DFT results

crystal; symmetry; system; method; remark; result; expt.
quadruple perovskite Fe4Cu3TmO12; -; -; HSE06; 4f levels left out; theoretical electronic band gap 2.0 eV; -
Sn2ZnZr; P4/mmm; at 1.5 gigapascals; PBEsol; -; lowest zone-center optical phonon frequency (negative if imaginary) 76.08 cm^-1; -
BiCaRb; P4/nmm; -; r2SCAN+rVV10; -; "m*_DOS (electrons) 0.19 m0; effective conduction band density of states (300 K) 2.1e+18 cm⁻³; E_CB2 − E_CB1 0.99 eV; effective mass of a hole (m*_h) 2.6 m0; m*_DOS,h 9.3 m0; effective density of states for holes at T = 300 K 7.1e+20 cm⁻³"; -
Sr3CoO5; I4/mcm; -; r2SCAN+U; -; magnetic moment per atom 0.0 Bohr magnetons per atom; -
AlAgGe2O6; C2/c; -; r2SCAN; -; "11 component of the elastic stiffness tensor in Voigt notation 65.3 GPa; 12 component of the elastic stiffness tensor in Voigt notation 29.2 GPa; 13 component of the elastic stiffness tensor in Voigt notation 38.8 GPa; 22 component of the elastic stiffness tensor in Voigt notation 81.9 GPa; 23 component of the elastic stiffness tensor in Voigt notation 80.0 GPa; 33 component of the elastic stiffness tensor in Voigt notation 155 GPa"; -
VBaO3Cl; Pnma; calculated at 300 K; r2SCAN; -; "κ-weighted median phonon group velocity for transport along the least conductive direction 1.8 km/s; median lifetime of heat-carrying phonons along the direction of lowest thermal conductivity 7.9 ps"; -
C15 Ir2Nd; -; -; r2SCAN; -; "mean Bader charge on neodymium atoms 1.56 e; mean Bader charge on iridium atoms -0.78 e"; -
RuCuO3; Im-3; -; r2SCAN; -; average spin moment per Ru atom including induced moments 1.87 Bohr magnetons; -
Al8Fe4Np; I4/mmm; -; r2SCAN; -; theoretical E_g (with SOC) 0.00 eV; band gap 0 eV (a metal, no gap)
ZnCuTiMg; F-43m; at 15 gigapascals; r2SCAN; -; "unit cell dimension a 5.989 Å; calculated density 6.218 g/cc; average distance from each atom to its closest neighbor 2.593 Å; min. Mg–1NN distance 2.593 Å; maximum first-shell Mg–neighbour separation r_max 2.593 Å; (V − V_0)/V_0 -10.82 %"; -
Zr2HfCaN4; Imma; -; r2SCAN; -; "CIE L* 70; CIELAB red-green coordinate a* 29; CIE b* 53; chroma (C*_ab) 61"; -
TiScLa2O6; P2_1/c; -; r2SCAN+U; -; "mean La on-site force constant 173 N/m; mean Sc on-site force constant 270 N/m; mean Ti on-site force constant 287 N/m; mean O on-site force constant 150 N/m"; -
Al2SeS2; I4_1md; -; r2SCAN+rVV10; -; "dE_g/dP -33.3 meV/GPa; theoretical band-gap deformation potential dE_g/d ln V 1.11 eV; theoretical direct-gap volume deformation potential a_V 2.32 eV; bulk modulus under hydrostatic loading 33.3 GPa"; -
GaNi; Cmcm; in the NbGa lattice; MACE-MPA-0 (machine-learned potential); -; lowest zone-center optical phonon frequency (negative if imaginary) 56.35 cm^-1; -
V2Mn5Pb3O16; P-3m1; -; r2SCAN+U; -; "dω/dP of the highest-frequency phonon 2.0 cm-1/GPa; mode gamma of the highest-energy phonon 0.28; minimum mode Grüneisen parameter for frequencies at or above 50 cm-1 -0.29; bulk modulus B 125 GPa"; -
FrCm2Cl8; Cmmm; -; r2SCAN+rVV10; -; DOS at the Fermi level 0.042 per eV per atom; -